We ran HSE06+D3(BJ) on Hf2 S5 Se3 Zr2 (space group Pm) (shear strain of +3% between the [100] and [010] directions) and found that its calculated E_gap is 1.1 eV.

We ran HSE06 on Al1 Nb1 O6 Sr2 (space group I4/m) (under uniaxial strain of -1.2% in the [110] direction) and found that its calculated E_gap is 4.6 eV.

We ran HSE06 on GaSe2 (space group P-1) and found that its calculated E_gap is 1.4 eV.

We ran AM05 on Co1 In6 Ni1 Pd4 (space group I4/mmm) and found that its calculated E_gap is 0.0 eV.

When Al1 Hg1 Se1 (space group P6̄m2) is calculated with PBE0-1/3, the calculated E_gap is 1.3 eV.

When Pd10 Ti1 V1 (space group C2/m) is calculated with r²SCAN, the calculated E_gap is 0.0 eV.

When RuAsP (space group P2/m) is calculated with HSE06, the calculated E_gap is 0.7 eV. As measured, RuAsP (phase not stated) has an optical gap of 0.8 eV (298 K, approximate, sintered powder, diffuse reflectance).

We ran HSE06 on As1 Cu3 Te4 (space group P4̄3m) and found that its calculated E_gap is 0.0 eV.

We ran HSE06 on Np1 Rb3 Se6 Sr2 (space group C2/m) and found that its calculated E_gap is 1.3 eV.

We ran HSE06 on In5Ga2P5As2 (space group R3m) (+0.75% biaxial strain in the (0001) plane) and found that its calculated E_gap is 0.9 eV.

We ran PBE0 on La2 O5 Sr2 (space group Cmce) and found that its calculated E_gap is 5.7 eV.

We ran HSE06 on Hf1 La2 Se5 (space group Pnma) and found that its calculated E_gap is 1.4 eV.

When KAgO (space group P4/nmm) is calculated with r²SCAN0, the calculated E_gap is 2.2 eV.

When ScUCl6 (space group C2/m) is calculated with HSE06, the calculated E_gap is 2.0 eV.

We ran HSE06 on Cd6 Mg1 S6 Se2 Zn1 (space group Fmm2) (+2.4% equibiaxial strain in (010)) and found that its calculated E_gap is 1.9 eV.

We ran HSE06 on Zn2(O2)(SeO4)2 (space group P21/c) and found that its calculated E_gap is 4.9 eV.

We ran HISS on Sr3GeO (space group Imma) and found that its calculated E_gap is 0.7 eV.

We ran HSE06 on B1 C1 Na1 (space group P6̄m2) and found that its calculated E_gap is 0.9 eV.

When Cd2 Hg3 S6 Zn1 (space group Cm) is calculated with SOGGA11-X, the calculated E_gap is 3.0 eV.

We ran r²SCAN+rVV10 on C11H11ClN2O6S (space group P-1) and found that its calculated E_gap is 3.5 eV.

When Ga2 Ru1 (space group Fddd) (+1% equibiaxial strain in (001), other strain components zero) is calculated with QSGW, the calculated E_gap is 0.6 eV. In experiments on unstrained Ga2 Ru1 (Fddd), the band gap is 0.36 eV (polycrystal, 95% dense, Arrhenius fit of resistivity above 500 K).

We ran rVV10 on C₁₀H₂F₄O₂Se (space group P1̄) and found that its calculated E_gap is 2.5 eV.

When Se2 Th1 (space group Pnma) is calculated with HSE06, the calculated E_gap is 1.2 eV.

When Eu1 Ni1 O6 Sr1 W1 (space group F4̄3m) is calculated with HSE06, the calculated E_gap is 1.8 eV.